DFT results

Task: estimate the r2SCAN meta-GGA result for Ni2ThLa (P21/m).
Answer: interband ε2 (3 eV) 14 and interband ε2 (5 eV) 9.3

Task: estimate the HSE06 hybrid DFT result for Cs2CuBr5 (I4mm).
Answer: calculated least direct gap 1.13 eV and calculated band gap with spin-orbit coupling 0.83 eV

Q: What does r²SCAN+rVV10 give for Ti(0001) in contact with WC-terminated ζ-Fe2N-type W2C(110)?
A: The spacing is 1.35 Å.

Q: What does r²SCAN+rVV10 give for ordered Mg0.5Hg0.5Te (P3m1)?
A: The mean on site force constant (Mg) is 78 N/m, the mean on site force constant (Hg) is 62 N/m and the mean on site force constant (Te) is 97 N/m.

Q: What does Boltzmann equation in the hybrid HSE06 give for TaLaO4 (P21/c) (temperature: 300)?
A: The mean lattice thermal conductivity at 300 K by the Boltzmann equation in HSE06 is 1.34 W/(m K), the lattice thermal conductivity in its worst direction at 300 K by the Boltzmann equation in HSE06 is 1.16 W/(m K), the ratio of the best direction's lattice thermal conductivity to the worst's at 300 K by the Boltzmann equation in HSE06 is 1.30, the mean width of the phonons, as a share of their frequency, at 300 K by the Boltzmann equation in HSE06 is 4.37 % and the share of the lattice thermal conductivity that is tunnelling between modes at 300 K by the Boltzmann equation in HSE06 is 49.93 %.

Task: estimate the HSE06 hybrid DFT result for a neutral Rh-on-Ga antisite in RhPdZnGa (P4mm) (32-atom cell).
Answer: density of states within about 0.4 eV of the Fermi level 0.247 states/eV per atom

Q: What does r2SCAN meta-GGA give for MnSmB4 (Pbam)?
A: The shear modulus is 181 GPa, the Young's modulus is 405 GPa, the Poisson ratio is 0.12, the density is 6.77 g/cm³, the hydrostatic bulk modulus is 176 GPa and the universal anisotropy index is 0.16.

Q: What does r2SCAN meta-GGA give for Ti3Fe8In (R3m)?
A: The log moment slope with log volume is 1.12 and the hydrostatic bulk modulus is 139 GPa.

Task: estimate the DFT (PBEsol) result for InAuGe2O6 (R3) (remark: doubtful).
Answer: resistivity at 300 K 58.0 μΩ cm

Q: What does r2SCAN meta-GGA give for ZrSc2N3 (Immm)?
A: The volume is 11.6 Å³ per atom.

Task: estimate the r²SCAN+rVV10 result for C10H10N4 (P-1).
Answer: mean electron effective mass 3.30 electron masses

Task: estimate the r²SCAN+rVV10 result for ZnRbSbTe3 (Cmcm).
Answer: wavelength (dip in reflectance) 450 nm and reflectance (dip in reflectance) 41 %

Q: What does PET-OMat-S (machine-learned potential) give for In3Al2GaSb6 (C2/m)?
A: The lowest optical phonon at the zone centre (negative if imaginary) is 27.52 cm⁻¹.

Task: estimate the r2SCAN meta-GGA result for Ti6Sr2O11N2 (Cm).
Answer: energy above hull 41 meV/atom, cohesive energy 6.53 eV/atom and density 4.23 g/cm³

Q: What does r²SCAN+D3(BJ) give for wurtzite BeO (P63mc) (+2% biaxial strain in the (10-10) plane)?
A: The volume is 7.0 Å³ per atom.
As measured, unstrained BeO (P63mc) has a volume of 6.90 Å³/atom (diffraction).

Task: estimate the r²SCAN+U result for InTiF5 (Immm).
Answer: hole mass (along a) 0.66 m_e, hole mass (along c) 1.1 m_e and hole mass (along b) 2.7 m_e